DFT results

[r2SCAN] LiSnP (lithium tin phosphide) [P3m1]: density = 3.80 g/cm³, cohesive energy = 3.10 eV/atom
[PBE] L12 Pt3Y: volume = 17.5 Å³/atom; vs experiment: volume 16.93 Å³/atom (diffraction)
[r2SCAN] LiH2PO4 [Pna21]: density = 2.12 g/cm³, energy above competing phases = -17 meV/atom, cohesive energy = 4.58 eV/atom; vs experiment: density 2.03 g/cm³
[r2SCAN] NaAsTe2 [R-3m]: volume = 28.7 Å³/atom
[HSE06] LaLuBi2O6 (lanthanum lutetium bismuth oxide) [R3]: computed band gap = 4.19 eV
[r2SCAN] Sr7Ti9P4O16 [Amm2]: formation energy = -2.87 eV/atom
[r2SCAN] Rb2NaBiF6 (rubidium sodium bismuth fluoride) [P21/c]: density = 4.75 g/cm³, energy above competing phases = 11 meV/atom, cohesive energy = 3.85 eV/atom
[r2SCAN] RbFeS2 (rubidium iron sulfide) [C2]: largest atomic moment = 3.45 μB, magnetisation = 0.00 T, lead of parallel spins over the best other order = -412 meV per magnetic atom; vs experiment: RbFeS2 (C2/c): ordered moment 1.83 μB (for Fe, moment slightly tilted from chain axis)